Formula, Symmetry, System, observed, Theory, Mean atomic volume [Å^3/atom]
CaBeSiO4, I-4, -, -, r2SCAN, 11.5
scheelite-type lutetium orthoarsenate, -, -, LuAsO4 (I41/amd): volume = 12.53 Å³/atom (diffraction), r2SCANh, 11.1
intermetallic BaZnTl, P6_3/mmc, -, -, r2SCAN, 32.2
AlTi2C MAX phase, P6_3/mmc, -1.5% biaxial strain in the (0001) plane, -, PBE, 13.7
ZrSiC2, P3m1, -4.5% biaxial strain in the (0001) plane, -, r2SCAN, 12.7
Rb2TaNbO6, Pmm2, -, -, r2SCAN, 16.2
intermetallic TiAgAl2, I-4m2, -, -, PET-OMat-S (machine-learned potential), 16.5
nickel manganese selenide NiMnSe2, R3m, -, -, r2SCAN, 20.2
copper diphosphide (CuP2), P2_1/c, -, volume = 16.14 Å³/atom (diffraction), r2SCAN, 15.9
strontium palladium sulfide Sr2PdS3, Immm, -, -, r2SCAN, 24.0
cesium copper iodide CsCuI2, C2/c, -, -, r2SCAN+rVV10, 38.5
CeP2O7, Pca2_1, -, -, r2SCAN, 16.6
MgH2P2O5, P-4, -, -, PBE, 21.3
ScYN2, R3m, -, -, PBEsol, 16.0
thallium lutetium fluoride TlLuF6, P-6m2, -, -, r2SCAN, 11.3
NaGeSbTe3, P3m1, -, -, r2SCAN+rVV10, 29.6
YHSe, P-6m2, -, -, r2SCAN, 16.7
Cs2V2O3F2, C2/m, -, -, PBE+U, 21.9
LuB2C2, P4/mbm, -, volume = 9.76 Å³/atom (diffraction), r2SCAN, 9.7
Li5Zr2, R-3m, -, -, PBEsol, 19.2
lithium manganese tin oxide Li2MnSn3O8, P2_1/c, -, -, r2SCAN+U, 12.4
TiAl3, Cmmm, -, -, EAM (force field), 17.1
intermetallic Cu7Zn, P2/m, +1.6% biaxial strain in the (001) plane, -, GFN1-xTB (tight binding), 14.8
CuSe2Cl, P21/c, -, -, r2SCAN+rVV10, 23.3
indium niobium telluride In3NbTe4, I-43m, -, -, HSE06, 35.3
antimony telluride iodide (SbTeI), Pnma, -, SbTeI (C2/m): volume = 34.63 Å³/atom (diffraction), r2SCAN+rVV10, 35.5
C15 Rh2La, Fd-3m, -, volume = 18.49 Å³/atom (diffraction), PBEsol, 18.1
intermetallic Sc2Cr4InGa, R-3m, -, -, r2SCAN+rVV10, 17.1
wurtzite ZnS, P63mc, -2% uniaxial strain along [0001], unstrained ZnS (P63mc): volume = 19.81 Å³/atom (diffraction), vdW-DF, 21.5
CaZn2N2, P-3m1, -, -, r2SCAN, 12.3
yttrium iron silicide YFeSi, P4/nmm, -, -, r2SCAN, 18.3
Si2CSn, Fmm2, +1% uniaxial strain along [001], -, rev-vdW-DF2, 19.3